Simulation summary

Task: estimate the DFT (r2SCAN) result for Au2BaSi (space group No. 6).
Answer: calculated electronic band gap Eg with SOC included 0.00 eV

Task: estimate the DFT (r2SCAN) result for Ag4Au3Pt2 (space group No. 12).
Answer: Pt 5d contribution to N(EF) in states per eV per Pt atom 0.51, Ag 4d contribution to N(EF) in states per eV per Ag atom 0.056 and Au 5d contribution to N(EF) in states per eV per Au atom 0.10

Task: estimate the DFT (r2SCAN) result for CrFe6Al5 (space group Cmmm).
Answer: maximum sphere-projected spin moment 2.29 μB

Q: What does DFT (r2SCAN) give for Y3In4Ge (space group I4/mcm)?
A: The lightness in the CIE L*a*b* color space is 78, the CIE 1976 a* coordinate is 3, the b* value is 0.00 and the CIELAB chroma C* is 3.

Q: What does hybrid DFT (HSE06) give for CaDy2Se4 (space group P2/m) (remark: 4f levels left out)?
A: The calculated bandgap is 1.9 eV.

Task: estimate the r²SCAN+rVV10 result for Hg8Sm3 (space group No. 166).
Answer: modulus of rigidity 23 GPa and Young's modulus 62 GPa

Task: estimate the r²SCAN+D4 result for the (11-20) surface of Ca2AuO2Br (space group R-3m) (3.8 Å film).
Answer: E_vac − E_CBM 1.5 eV

Task: estimate the optB88-vdW result for SrTe (space group No. 194) (at a pressure of 3 GPa) (remark: without LO-TO splitting).
Answer: ω_max(Γ) 181 cm^-1

Task: estimate the r²SCAN+U result for Ac3Fe2O9Zn (space group No. 164).
Answer: Drude plasma frequency 2.04 eV, square root of the mean-square Fermi velocity 4.16 ×10⁵ m/s, electrical resistivity times electron MFP 52.5 ×10⁻¹⁶ Ω m², lowest Drude plasma frequency 2.03 eV, max. plasma freq. 2.06 eV and ρ0λ along the best axis 49.4 ×10⁻¹⁶ Ω m²

Task: estimate the r²SCAN+U result for perovskite DyO3V.
Answer: vibrational Helmholtz energy A_vib at 50 K 65 meV/atom, vibrational Helmholtz energy A_vib at 100 K 64 meV/atom, vibrational Helmholtz energy A_vib at 200 K 56 meV/atom, vibrational Helmholtz energy A_vib at 298 K 40 meV/atom, vibrational Helmholtz energy A_vib at 600 K -45 meV/atom and vibrational Helmholtz energy A_vib at 1000 K -213 meV/atom

Task: estimate the hybrid DFT (HSE06) result for IrO3Sr (space group No. 2).
Answer: magnitude of the largest Ir magnetic moment within atomic spheres 0.75 μB and magnitude of the largest O magnetic moment within atomic spheres 0.17 μB

Task: estimate the r²SCAN+U result for Ba4FeO12Pu3 (space group No. 2).
Answer: net magnetization 0.7 Bohr magnetons per atom

Task: estimate the DFT (r2SCAN) result for Ag2Cr2S6Sn (space group No. 12).
Answer: specific isochoric heat capacity cv at T = 298 K 0.390 J g⁻¹ K⁻¹

Q: What does r²SCAN+rVV10 give for C9H6Cl3NO (space group No. 14)?
A: The modulus of the nitrogen nuclear quadrupole coupling e²Qq/h is 3.83 MHz and the highest zero-field quadrupole resonance frequency of the N nuclei is 2.99 MHz.

Task: estimate the DFT (r2SCAN) result for cubic double perovskite Ba2MgO6W.
Answer: dE_g/dP 8.7 meV/GPa, calculated volumetric deformation potential of the energy gap -1.18 eV, calculated volume deformation potential of the minimum direct band gap -1.22 eV and bulk modulus 135 GPa
Experimentally, it has a bulk modulus of 137 GPa (powder, high-pressure equation of state).

Task: estimate the r²SCAN+rVV10 result for C10H11BrN4 (space group No. 2).
Answer: elastic tensor component C24 -2.8 GPa, elastic tensor component C25 2.3 GPa, elastic tensor component C26 -2.0 GPa, elastic tensor component C34 -6.4 GPa, elastic tensor component C35 1.9 GPa and elastic tensor component C36 -1.8 GPa

Task: estimate the DFT (r2SCAN) result for CuGaLa4 (space group No. 11).
Answer: Ga 4s PDOS per atom integrated over occupied states 1.2, band center ε_4s − EF of occupied Ga states -5.85 eV, Ga 4p PDOS per atom integrated over occupied states 2.0 and band center ε_4p − EF of occupied Ga states -1.36 eV

Task: estimate the r²SCAN+rVV10 result for Br2O2Pb3 (space group No. 62).
Answer: elastic tensor component C11 47.9 GPa, elastic tensor component C12 17.4 GPa, elastic tensor component C13 15.8 GPa, elastic tensor component C22 82.6 GPa, elastic tensor component C23 10.9 GPa and elastic tensor component C33 42.0 GPa

Q: What does r²SCAN+U give for MgMnO12P4 (space group No. 15) (at T = 300 K)?
A: The median group speed of heat-conducting phonon modes is 2.9 km/s.

Task: estimate the DFT (r2SCAN) result for As12CaRh4 (space group No. 204).
Answer: mean Bader atomic volume of calcium 14.1 Å³, mean Bader atomic volume of rhodium 16.9 Å³ and mean Bader atomic volume of arsenic 19.6 Å³

Q: What does DFT-PBEsol give for Hg3S4Se2Zn3 (space group No. 156) (+1.5% uniaxial deformation along [11-20], cell otherwise fixed)?
A: The total energy per atom referenced to zero strain is 1.049 meV/atom and the σ (uniaxial, tension positive) is 1.241 GPa.

Q: What does revPBE give for zinc-blende BeS?
A: The E_form is -1.0 eV/atom.
In the lab, it shows a formation enthalpy of -55.8 kcal/mol, or -1.21 eV/atom (298 K).

Q: What does DFT (r2SCAN) give for Br4Li2Mg (space group No. 65)?
A: The hull distance is 2 meV/atom, the cohesive energy is 3.18 eV/atom and the ρ is 3.58 g cm⁻³.

Q: What does r²SCAN+rVV10 and r²SCAN give for Cd2Mg2SeTe3 (space group No. 5)?
A: The frequency of the strongest IR mode is 273 cm^-1, the intensity of the strongest infrared line is 295 km/mol, the total infrared absorption intensity is 1603 km/mol and the highest LO frequency of the IR-active modes is 294 cm^-1.